Computed values

crystal & symmetry & case & functional & remark & result & experimental value \\
\hline
K₂MoSe₄ & #11 & - & r2SCAN+rVV10 & - & mean atomic volume 31 Å3/atom & - \\
perovskite SrIrO₃ & #62 & - & GGA-PBE & - & mean atomic volume 13 Å3/atom & - \\
SrYb & #227 & - & r²SCAN & - & shear modulus 8 GPa; modulus of elasticity 20 GPa & - \\
ZnCN₂ & #119 & - & r2SCAN+D4 & - & formation energy ΔEcp relative to the most competing phases -121 meV atom⁻¹ & - \\
tetragonal PbTiO₃ & #99 & +1.5% [100] uniaxial strain & HSE & - & calculated direct band gap 3.897 eV & - \\
GaAl(BO₃)₂ & #148 & gap: G0W0 & the Bethe-Salpeter equation (on r2SCAN's bands, from G0W0's gap) & - & calculated E_opt (lowest bright exciton, QP gap from G0W0) 7.56 eV & - \\
TaNb2HfC3 & R3m & - & r2SCAN+SOC & - & N(E) within ~0.4 eV of EF 0.417 states/eV per atom & - \\
LuHgAsTe & #156 & - & HSE & - & calculated direct gap Eg^dir 0.82 eV & - \\
Ga2BAs3 & P3m1 & +2% biaxial strain in the (0001) plane & HSE & - & calculated direct band gap 0.432 eV & - \\
Li2CaTa2O7 & I4/mmm & - & r²SCAN & or more & maximum directional electron effective mass 50 m0 & - \\
Pb₂GeS₄ & #15 & - & r²SCAN & - & formation energy -0.5 eV per atom & - \\
ordered Ga₀.₅Al₀.₅Sb & #156 & - & HSE & - & calculated band-gap energy 0.9 eV & - \\
LiCrO₂ & #227 & - & r²SCAN & - & magnetization M 0.0 Bohr magnetons per atom & - \\
A15 Nb₃Ir & - & - & r²SCAN & - & min. optical phonon freq. at Γ (imag. as negative) 112.2 cm-1; λe-ph 0.479; electron MFP at room temperature 5.423 nm & - \\
TiPN₃ & #38 & - & GGA-PBEsol & - & bulk modulus B 184 GPa & - \\
YMgAu₂ & #225 & - & r²SCAN & - & mass density 10.27 g/cm3; formation energy ΔEcp relative to the most competing phases 9 meV atom⁻¹; cohesive energy 3.98 eV per atom; DOS at EF 0.47 per eV per atom & - \\
Ga₃Al₂SbAs₄ & #8 & - & r²SCAN & - & formation energy -0.5 eV per atom & - \\
TiWO₂(PO₄)₂ & #85 & - & G₀W₀@r2SCAN & - & calculated smallest vertical QP gap minus fundamental QP gap (G₀W₀ without e–h interaction) 0.18 eV & - \\
Ta₂WRu & #123 & - & MACE-MPA-0 (machine-learned potential) & - & min. optical phonon freq. at Γ (imag. as negative) 110.5 cm-1 & - \\
Ge₂₃Si₄ & #227 & - & r2SCAN+rVV10 & - & static εr 15 & - \\
CsCl-type HfRu & - & - & r²SCAN & - & N(E) within ~0.2 eV of EF 0.181 states/eV per atom; ⟨vF⟩ 7.055 10⁵ m/s; isotropically averaged Drude plasma energy 4.181 eV; direction-averaged resistivity scaling figure of merit (ρ0λ) 23.19 10⁻¹⁶ Ω m² & - \\
La₉Ni₂Sb₃As₆ & #166 & spin-unpolarized & r²SCAN & - & mean atomic volume 28 Å3/atom & - \\
Bi₂InSbTe₆ & #8 & 2D sheet, number of layers: 1 & PBE+D3(BJ) & - & cleaving energy 0.4 J/m² & - \\
willemite-II Si₃N₄ & - & - & GGA-PBE & - & mean atomic volume 10 Å3/atom & Si3N4 (P63/m): volume 10.42 Å³/atom (diffraction) \\
CsVI₃ & #194 & - & r2SCAN+rVV10 & - & mean atomic volume 38 Å3/atom & volume 38.72 Å³/atom (diffraction) \\
MoNbAlC & #187 & - & GGA-PBEsol & - & bulk modulus B 195 GPa & - \\
ThCr2Si2-type CeIr₂Si₂ (100) surface & - & 8.1 Å slab & GGA-PBEsol & - & calculated band-gap energy 0.0 eV & bulk CeIr2Si2 (phase not stated): band gap 0 eV (a metal, no gap) \\
L12 ZnPt₃ & - & - & r²SCAN & doubtful: it includes the strain energy of another functional's geometry & formation energy -0.4 eV per atom & - \\
InGaBP₃ & #44 & - & GGA-PBEsol & - & transverse acoustic velocity vT in polycrystalline form 3.484 km s⁻¹; Debye temperature from elastic constants 436.6 K & - \\
alpha-TiAu & - & - & GGA-PBEsol & - & bulk resistivity at room temperature 15 uOhm cm & - \\
Cs₃Ir₂Br₉ & #164 & - & r2SCAN+rVV10 & - & mass density 5.74 g/cm3; formation energy ΔEcp relative to the most competing phases 86 meV atom⁻¹; cohesive energy 3.26 eV per atom & - \\
PdSnS & #146 & - & HSE & - & calculated direct gap Eg^dir 0.84 eV; mass density 7.38 g/cm3 & - \\